Simulation summary

Q: What does DFT (r2SCAN) give for the (120) surface of Sr3CaTi4O12 [Pm]?
A: The surface energy γ is 1.3 J m-2.

Task: estimate the r2SCAN+rVV10 result for monoclinic Ag3Cl8Na2 [C2/m].
Answer: formation enthalpy -1.0 eV atom⁻¹

Q: What does r2SCAN+rVV10 give for monoclinic Cu2HgSe3SnTe [Cm]?
A: The root-mean-square displacement of selenium atoms along a at 298 K is 0.116 angstrom, the rms displacement of Se along the b axis at 298 K is 0.120 angstrom and the square root of the c-axis mean-square displacement (MSD) of Se at 298 K is 0.115 angstrom.

Q: What does a dielectric-dependent hybrid + spin-orbit coupling give for β-Ga1.25Al0.75O3/β-Ga0.5Al1.5O3 on β-Al1.25Ga0.75O3(010) (remark: this method failed a lab check: barrier for holes)?
A: The hole barrier from β-Ga1.25Al0.75O3 into β-Ga0.5Al1.5O3 is 0.147 eV.

Q: What does r2SCAN+U give for monoclinic Ba2O9V3 [P21]?
A: The electron mass parallel to the b-axis is 1.4 mₑ.

Q: What does r2SCAN with HSE06 band edges give for a Se_S center in monoclinic Ca2P2S6 [P21/c] (Wyckoff site 4e at 0.27, 0.69, 0.95, growth conditions giving the lowest defect formation energy) (remark: further charges may be stable)?
A: The formation energy E_f of the defect with charge +2 for a Fermi level at the top of the valence band is -0.56 eV, the formation energy E_f of the defect with charge +1 for a Fermi level at the top of the valence band is -0.39 eV and the formation energy E_f of the defect with charge 0 for a Fermi level at the top of the valence band is 0.01 eV.

Q: What does r2SCAN+rVV10 give for triclinic GeSb2Se5 [P-1]?
A: The V/N is 28 Å³ per atom.

Q: What does r2SCAN+rVV10 give for the Mössbauer signal from 121Sb nuclei in tetragonal La9O5Sb5 [P4/n]?
A: The site-averaged isomer shift δ_IS (rel. to InSb) is 1.32 mm/s.

Task: estimate the r2SCAN+rVV10 result for the (0 1 1) facet of orthorhombic Bi2S2Se [Immm] (S-terminated, with Bi beneath).
Answer: directionally averaged tensile surface stress 0.5 N/m

Task: estimate the DFT (r2SCAN) result for tetragonal Ge4La2Rh3Sn [P-4m2].
Answer: Ge 4p projected DOS at the Fermi level (states/eV per Ge atom) 0.26

Task: estimate the DFT (PBEsol) result for ZrTaAu8 [Cmmm].
Answer: V/N 17 Å³ per atom

Task: estimate the r2SCAN+rVV10 result for PuBr3-type dysprosium chloride (at a temperature of 600 K).
Answer: lattice heat conductivity 1.6 W/(m·K), isotopically pure lattice thermal conductivity 1.6 W/(m·K), polycrystalline lattice thermal conductivity (100 nm grain size) 1.3 W/(m·K), lattice thermal diffusivity (D_lat) 0.90 mm²/s, volumetric specific heat at constant volume 1.74 MJ/(m³ K) and anharmonic phonon linewidth as a percentage of phonon frequency (weighted by heat capacity) 6.2

Task: estimate the DFT (r2SCAN) result for the Vac_Zn–Sn_Ga center in monoclinic InGaZnO4 (IGZO) [P2/m] (ordered alloy).
Answer: metastable (0/-1) thermodynamic transition level above the valence band edge 0.23 eV

Q: What does r2SCAN+rVV10 give for Bi2Ru2O7(111) [Fd-3m] covered by Ag(111) [Fm-3m]?
A: The work of separation (WoS) is 1.29 J m-2 and the shortest distance across the interface is 2.27 angstrom.

Task: estimate the DFT (r2SCAN) result for rhombohedral AlCuP2Se6 [R3].
Answer: E_g (r2SCAN, no SOC) 1.67 eV

Task: estimate the r2SCAN+rVV10 result for trigonal CaI6MgV [P312].
Answer: calculated electronic band gap 2.3 eV

Q: What does DFT (r2SCAN) give for orthorhombic Cr6Ge6Tb [Amm2] (remark: 4f moments left out)?
A: The site magnetic moment (max.) is 2.85 μB, the μ_0M is 0.00 T, the modulus of the electron spin polarization P(E_F) is 0.00 % and the E(lowest non-FM order) − E(FM) is -240 meV per magnetic atom.

Task: estimate the r2SCAN + spin-orbit coupling result for hole carriers in monazite-type yttrium phosphate (remark: The holes are so heavy that they may hop rather than move in bands, which the calculation assumes).
Answer: thermopower at 900 K for a doping level of 1e+18 cm⁻³ 819 uV/K, thermopower at 900 K for a doping level of 1e+19 cm⁻³ 620 uV/K, thermopower at 900 K for a doping level of 1e+20 cm⁻³ 422 uV/K and thermopower at 900 K for a doping level of 1e+21 cm⁻³ 223 uV/K

Task: estimate the DFT (r2SCAN) result for trigonal HNTi2 [P3m1].
Answer: electron count per formula unit in the interstitial region 0.04

Q: What does r2SCAN+rVV10 give for rhombohedral Fr3NbS3Te [R3m]?
A: The m_e* (DOS) is 2.0 mₑ, the CB effective density of states at 300 K is 7.2e+19 per cm³, the energy distance from the lowest conduction band to the next is 0.00 eV, the m_h* is 14 mₑ, the hole DOS mass m_dh is 16 mₑ and the VB effective density of states at 300 K is 1.6e+21 per cm³.

Task: estimate the DFT (r2SCAN) result for cubic CoPbRhTi [F-43m] (remark: not the ground state).
Answer: net magnetic moment μ 0.5 μB per atom

Task: estimate the DFT (r2SCAN) result for hexagonal NiPW [P-62m].
Answer: resistivity ρ at 300 K 100 micro-ohm cm

Q: What does MACE-MPA-0 (machine-learned potential) give for cubic Co5Zr [F-43m]?
A: The formation enthalpy is -0.1 eV atom⁻¹.

Task: estimate the DFT (r2SCAN) result for conichalcite (calcium copper arsenate hydroxide).
Answer: V/N 11 Å³ per atom
When it is measured, the volume is 10.99 Å³/atom (293 K, diffraction).

Q: What does DFT (PBEsol) give for LaCoZn3 [Pm-3m] (at 5 GPa)?
A: The net magnetic moment μ is 0.0 μB per atom.

Task: estimate the r2SCAN+D4 result for diamond (carbon) (under uniaxial strain of -2.4% in the [111] direction).
Answer: V/N 5 Å³ per atom
When unstrained C (Fd-3m) is measured, the volume is 5.67 Å³/atom (313 K, diffraction).

Q: What does r2SCAN+rVV10 give for trigonal I2La2P [P-3m1]?
A: The zz component of the La electric-field-gradient tensor in its principal axis system is -0.79 ×10²¹ V/m², the quadrupole asymmetry parameter for lanthanum is 0.00, the La NQCC (absolute value) is 3.94 MHz, the position of the highest-frequency peak in the lanthanum NQR spectrum is 0.844 MHz, the zz component of the P electric-field-gradient tensor in its principal axis system is 0.46 ×10²¹ V/m² and the quadrupole asymmetry parameter for phosphorus is 0.00.

Task: estimate the r2SCAN with HSE06 band edges result for a Vac_La center in orthorhombic lanthanum tantalate (remark: further charges may be stable; The perfect crystal gains by a distortion that a defect or a carrier set off in the larger supercell, so it is probably unstable at 0 K, and these numbers are for the undistorted form).
Answer: unpaired electron count at charge +3 0.00, unpaired electron count at charge +2 1, unpaired electron count at charge -2 1 and unpaired electron count at charge -3 0.00

Q: What does Boltzmann equation in PET-MAD, on a structure that the potential relaxed and DFT didn't give for tetragonal CsCuMg2Te3 [P42/mmc] (temperature: 300)?
A: The orientationally averaged κ_ph at T = 300 K from the BTE with MLIP force constants is 0.85 W/(m·K), the phonon thermal conductivity in the direction of highest conductivity at 300 K from Boltzmann transport calculations with an ML potential is 0.91 W/(m·K), the lowest directional lattice thermal conductivity at 300 K from the Boltzmann transport equation with a machine-learning interatomic potential is 0.81 W/(m·K), the ratio of maximum to minimum directional lattice thermal conductivity at 300 K from the Boltzmann transport equation with a machine learning interatomic potential is 1.13, the direction-averaged LTC in the isotopically pure limit at 300 K (MLP-based phonon BTE) is 0.87 W/(m·K) and the mean relative phonon linewidth at 300 K (BTE, machine-learning potential) is 4.80 %.

Q: What does DFT (r2SCAN) give for rhombohedral Ga2InRhSc4 [R-3m]?
A: The λ_dip (reflectance) is 560 nm and the reflectance at the dip minimum is 45 %.

Q: What does DFT (r2SCAN) give for monoclinic F5KSn [C2/c]?
A: The m_e* (DOS) is 0.82 mₑ, the CB effective density of states at 300 K is 1.8e+19 per cm³, the energy distance from the lowest conduction band to the next is 2.05 eV, the m_h* is 37 mₑ, the hole DOS mass m_dh is 21 mₑ and the VB effective density of states at 300 K is 2.3e+21 per cm³.

Task: estimate the r2SCAN+SOC result for the (0 0 1) facet of monoclinic Pd8Pt2Rh [C2/m] (d_slab = 17.7 Å).
Answer: density of states within about 0.2 eV of the Fermi energy 1.787 states/eV per atom